r²SCAN run on LaMoO4Br (Pc) finished: E_hull = 0.0 meV/atom, E_coh = 5.87 eV/atom, crystal density = 5.37 g/cm3
r²SCAN run on orthorhombic Ca5Ga6O14 (Cmc2_1, orthorhombic) finished: maximum longitudinal piezoelectric modulus e = 0.11 C/m², maximum longitudinal piezoelectric coefficient d33* = 1.1 pC/N, maximum shear piezoelectric coefficient d = 2.2 pC/N, magnitude of the hydrostatic piezoelectric coefficient dh = 0.2 pC/N, maximum longitudinal piezoelectric voltage coefficient = 12.2 mV m/N, largest squared electromechanical coupling coefficient for thickness vibration = 0.1 %
r²SCAN run on orthorhombic Ti3Ta (Cmcm, orthorhombic) finished: R(450 nm) = 54 %, R(550 nm) = 58 %, R(633 nm) = 57 %, R(650 nm) = 57 %
r2SCAN shifted to the HSE06 gap + spin-orbit coupling run on rhombohedral Bi5Al3Cl12 (R-3c, rhombohedral) finished: real part of the refractive index at 589 nm with the electric field perpendicular to c = 2.41, refractive index at 589 nm for light polarized along c = 2.69
DD-RSH-CAM run on cubic Mg6GeO8 (Fm-3m, cubic), interstitial Ge (remark: further charges may be stable) finished: E(+2/+4) - E_VBM = 5.01 eV, E_CBM - E(+2/+4) = 3.26 eV, E(0/+2) - E_VBM = 6.83 eV, E_CBM - E(0/+2) = 1.45 eV
r²SCAN run on rhombohedral Mg2Rh3Sn2 (R3m, rhombohedral), tin-119 Mössbauer spectra finished: site-averaged isomer shift δIS (CaSnO3 or SnO2 reference) = 1.48 mm/s
r2SCAN+rVV10 run on Pb(001)/Ta-terminated TaB2(0001) interface finished: interface separation energy = 2.51 J/m^2, work of adhesion Wad (at most 2γ_metal) = 0.93 J/m^2, contact angle = 0 deg, interface spacing = 2.41 angstrom
r²SCAN run on amorphous ZrO2 with a crystalline WZr metal gate, with 4.5 interfacial O atoms per nm² (remark: a learned potential made the glass; this method failed its lab check) finished: Φm,eff = 3.932 eV
Ziman's formula (on r2SCAN's electron-phonon coupling, with PBEsol's spin-orbit correction) run on tetragonal Ba10Sb4O3 (I4/mmm, tetragonal) finished: temperature coefficient of resistivity (TCR) due to electron-phonon scattering at 300 K = 0.346 % per K
r2SCAN+rVV10 shifted to the HSE06 gap run on monoclinic CmS2Br2 (C2/m, monoclinic) finished: theoretical absorption onset relative to the band gap = 0.02 eV, direct optical absorption onset E_onset at 10 μm⁻¹ = 3.30 eV, α at 589 nm (direct transitions only) = 0.00 per μm, theoretical maximum power conversion efficiency of a 0.5 μm thick solar cell from direct absorption = 9.9 %
r²SCAN run on orthorhombic LaYAu3 (Cmcm, orthorhombic) finished: spectral extent of optical hyperbolicity = 0.00 eV, mean ε2 over 800–2500 nm (interband only, no Drude term) = 42
r2SCAN+rVV10 run on Rb4KTl3Br8 (R-3m) finished: EFG Vzz (K) = 0.26 ×10²¹ V/m², (Vxx − Vyy)/Vzz at the K site = 0.00, abs(CQ) for K = 0.386 MHz, highest ν_NQR(K) = 0.193 MHz, EFG Vzz (Tl) = 1.03 ×10²¹ V/m², (Vxx − Vyy)/Vzz at the Tl site = 0.65
LDA run on Zr2O (P-31m), neutral O vacancy (site 1 of 2), 27-atom cell (remark: doubtful: the average over energy may be far from the value at the Fermi level itself, and can even change the other way) finished: near-Fermi-level density of states (DOS, window half-width ≈ 0.4 eV) = 0.580 states/eV per atom
r²SCAN run on tetragonal LiBeAsO4 (I-4, tetragonal) finished: m*_DOS (electrons) = 0.59 m0, Nc at 300 K = 1.1e+19 cm^-3, splitting between the lowest and second-lowest conduction bands = 2.53 eV, effective mass of holes = 4.0 m0, hole DOS effective mass = 13 m0, valence-band effective DOS at 300 K = 1.1e+21 cm^-3
HSE run on Si3N4, He migration by the interstitial mechanism, β-phase, charge 0 (remark: this method missed its lab check) finished: migration energy barrier in the [0 0 1] direction = 0.00 eV
r2SCAN+rVV10 run on Cr(111) on NbSi2(0001) finished: work of separation per unit area = 3.87 J/m^2, shortest film–substrate distance = 2.34 angstrom, interfacial contact potential = -0.41 eV
rev-vdW-DF2 run on rhombohedral Tl2CaTe2 (R-3m, rhombohedral) finished: crystal density = 6.73 g/cm3, energy above the lowest-energy combination of other phases = 36 meV/atom
r²SCAN run on orthorhombic Ti2VGa3 (Immm, orthorhombic) finished: T_MFA = 364 K, Curie–Weiss temperature = -237 K, magnon bandwidth = 316 meV, max. magnon speed = 140 km s⁻¹
r²SCAN run on rock-salt YS (Fm-3m, cubic) finished: length of lattice vector a = 5.525 angstrom, crystal density = 4.764 g/cm3, average nearest-neighbor distance = 2.763 angstrom [experimental value: a = 5.487 Å (diffraction), density = 4.95 g/cm³]
r²SCAN run on tetragonal SrRhCuSb2 (P4/nmm, tetragonal) finished: shortest Cu–Sb distance = 2.58 angstrom, shortest Rh–Sb distance = 2.65 angstrom, shortest Sr–Rh distance = 3.43 angstrom
r²SCAN run on Sr2CaPuO6 (P21/c) finished: size of the spin moment per plutonium atom with spin-orbit interaction included = 1.84 μ_B, spin contribution to the total magnetic moment with SOC = 1.87 μB per formula unit
r²SCAN run on tetragonal Ba2IrO4 (I4_1/acd, tetragonal) finished: saturation magnetisation μ_0M_s = 0.10 T, spin polarization at the Fermi level = -56 %
SevenNet-0 (machine-learned potential) run on tetragonal NiCuSn4 (P4/mmm, tetragonal) finished: K0 = 63 GPa
evGW@r2SCAN run on zinc-blende GaSb (F-43m) finished: theoretical Eg = 0.94 eV [experimental value: band gap = 0.68 eV (sphalerite, 298 K)]
r²SCAN run on orthorhombic BaErCuS3 (Cmcm, orthorhombic), neutral vacancy on the Cu sublattice, μ_Cu at the Cu-rich limit finished: formation energy without structural relaxation = 1.31 eV
HSE run on triclinic In2SiS3 (P-1, triclinic) finished: theoretical lowest direct bandgap = 2.08 eV, theoretical band gap in the presence of spin-orbit coupling = 1.78 eV
optB88-vdW run on orthorhombic Hf2CdN (Cmcm, orthorhombic) finished: average volume per atom = 16.6 A^3/atom
r2SCAN+rVV10 run on triclinic C22H18Cl2N2Pd (P-1, triclinic) finished: C 2p PDOS per atom integrated over occupied states = 2.9, normalized first moment of the occupied C 2p projected density of states about the VBM = -4.82 eV, Cl 3p PDOS per atom integrated over occupied states = 5.5, normalized first moment of the occupied Cl 3p projected density of states about the VBM = -1.66 eV
r²SCAN run on tetragonal AgSbSe2 (I4_1/amd, tetragonal), antimony-121 Mössbauer spectra finished: chemical isomer shift of antimony with respect to InSb = -6.10 mm/s, (Vxx − Vyy)/Vzz at the Sb site = 0.00
GGA-PBEsol run on rhombohedral Mo2Co3Ag2 (R3m, rhombohedral) finished: enthalpy of formation = 0.37 eV/atom
PBEsol+D3 run on cubic CeGaO3 (Pm-3m, cubic) finished: net magnetic moment μ = 0.20 μB/atom
r²SCAN run on tetragonal CeScSi (I4/mmm, tetragonal) finished: free-carrier plasma frequency = 1.89 eV, Fermi velocity vF (rms) = 1.83 ×10⁵ m/s, figure of merit ρ0λ = 29.6 ×10⁻¹⁶ Ω m², ħω_p,min = 1.32 eV, maximum plasma frequency = 2.12 eV, ρλ product along the best axis = 24.6 ×10⁻¹⁶ Ω m²